Crystal & Symmetry & Functional & Result & expt. \\
\hline
ordered GeTe₀.₅Se₀.₅ & R3m & r2SCAN+rVV10 & modulus of elasticity in shear 15.5 GPa; Young's modulus 39.9 GPa; Poisson's ratio 0.28; mass density 5.44 g/cm³; bulk modulus (K) 26.3 GPa; A^U 1.4 & GeTe0.5Se0.5 (alloy, R3m): bulk modulus = 43 GPa (synchrotron powder XRD in a diamond anvil cell) \\
Ni₂Si & Pmmn & DFT (r2SCAN) & plasma energy ħω_p 4.28 eV; √⟨v_F²⟩ 4.61 ×10⁵ m/s; interconnect figure of merit ρλ 13.0 ×10⁻¹⁶ Ω m²; plasma frequency along the direction where it is lowest 2.91 eV; maximum Drude plasma frequency 5.13 eV; electrical resistivity times electron mean free path (ρ·λ) for transport along the best axis 10.1 ×10⁻¹⁶ Ω m² & Ni2Si (Pnma): plasma energy = 2.4 eV (optical) \\